Calculated properties

DFT (r2SCAN) gives InZr4N5 (R-3m) a bulk modulus of 143 GPa. hybrid DFT (HSE06) predicts that tellurite (tellurium(IV) oxide) has a calculated electronic band gap of 3.29 eV. When it is measured, the optical gap is 3.7 eV (optical absorption). r2SCAN+rVV10 shifted to the HSE06 gap gives RbNdS2 (R-3m, No. 166) (remark: 4f levels left out) a direct absorption edge (α = 1 μm⁻¹) of 3.62 eV, a calculated excess of the optical onset over the energy gap of 0.50 eV, a direct absorption edge (α = 10 μm⁻¹) of 3.72 eV, a direct absorption coefficient at 589 nm of 0.00 per μm and a theoretical maximum power conversion efficiency of a 0.5 μm thick solar cell from direct absorption of 0.7 %. HSEsol predicts that LaScPt2Zn (I-4m2, No. 119) has an average DOS within approximately ±0.2 eV of the Fermi level of 0.500 states/eV per atom. r2SCAN+rVV10 gives amorphous aluminum hafnium oxynitride (Al0.54Hf0.46O1.323N0.271) (remark: a learned potential made the glass) a harmonic lattice specific heat CV at 500 K of 0.458 J/(g K) and a harmonic lattice specific heat CV at 600 K of 0.478 J/(g K). DFT (r2SCAN) gives NbV2C2 (R-3m) a ρ(300 K) of 17.0 uOhm cm. r2SCAN shifted to the HSE06 gap gives TmAl3C3 (P63/mmc) an ordinary index no at 589 nm (E ⊥ c) of 3.53 and an index of refraction along c at a wavelength of 589 nm of 3.63. DFT (r2SCAN) predicts that Ba2Ni2Sb2N (C2/m, No. 12) has a principal EFG component Vzz at the N site of -1.56 ×10²¹ V/m², a nitrogen electric field gradient (EFG) asymmetry parameter of 0.55, a N quadrupolar coupling constant CQ (absolute value) of 0.771 MHz and a N NQR frequency ν_NQR (highest line) of 0.684 MHz. DFT (r2SCAN) gives Hf3RhCu2Al3 (P-62m, No. 189) an average volume of hafnium atoms by Bader partitioning of 14.8 Å^3, an average volume of rhodium atoms by Bader partitioning of 29.6 Å^3, an average volume of copper atoms by Bader partitioning of 22.5 Å^3 and an average volume of aluminum atoms by Bader partitioning of 9.4 Å^3. DFT (r2SCAN) gives Mg3HgS4 (P-43m) an electron Fröhlich parameter αe of 1.00, an electron polaron binding energy of 35 meV, a polaron effective mass m*p (electron) of 0.28 m_e, a Fröhlich coupling constant α for holes of 2.61, a hole polaron stabilization energy of 94 meV and a h⁺ polaron eff. mass of 2.8 m_e. r2SCAN+rVV10 gives Nb2NiSe2S4 (C2/m, No. 12) (evaluated at temperature T = 600 K) a 50% quantile of the κL-weighted phonon frequency distribution for a 100 nm grain size of 73 cm⁻¹ and a 90% quantile of the κL-weighted phonon frequency distribution for a 100 nm grain size of 190 cm⁻¹. DFT (r2SCAN) gives MgCrSe2 (P4/mmm, No. 123) an intraband plasma frequency of 3.43 eV, an RMS Fermi velocity of 6.68 ×10⁵ m/s, a figure of merit ρ0λ of 28.2 ×10⁻¹⁶ Ω m², a smallest principal plasma frequency of 3.43 eV, a maximum Drude plasma frequency of 3.44 eV and a ρ × λ (best axis) of 28.2 ×10⁻¹⁶ Ω m². r2SCAN+SOC predicts that holes in the valence band of magnesium zirconium trioxide (R3c, No. 161) (remark: The holes are so heavy that they may hop rather than move in bands, which the calculation assumes) has a S (300 K, doping 1e+18 cm⁻³) of 853 μV K⁻¹, a S (300 K, doping 1e+19 cm⁻³) of 655 μV K⁻¹, a S (300 K, doping 1e+20 cm⁻³) of 456 μV K⁻¹ and a S (300 K, doping 1e+21 cm⁻³) of 258 μV K⁻¹. DFT (r2SCAN) predicts that CaFeOS (P2_1, No. 4) (remark: doubtful: differences from other cells or methods may come from unequal k-meshes, smearings or other settings) has a highest spin moment of any atom of 3.162 Bohr magnetons. DFT (r2SCAN) predicts that BaMgF4 (Cmc21) (remark: signs depend on the cell's orientation) has a piezoelectric coefficient d15 of 0.4 pC/N, a piezoelectric coefficient d24 of 21.9 pC/N, a piezoelectric coefficient d31 of 4.8 pC/N, a piezoelectric coefficient d32 of -2.2 pC/N and a piezoelectric coefficient d33 of -9.0 pC/N. DFT (r2SCAN) gives Li3ReH6 (Cmc2_1, No. 36) an electron density-of-states effective mass of 1.0 m_e, a CB effective density of states at 300 K of 2.5e+19 per cm³, a splitting between the lowest and second-lowest conduction bands of 1.20 eV, an effective mass (holes) of 5.5 m_e, a hole DOS effective mass of 8.5 m_e and a hole effective density of states (Nv) at 300 K of 6.2e+20 per cm³.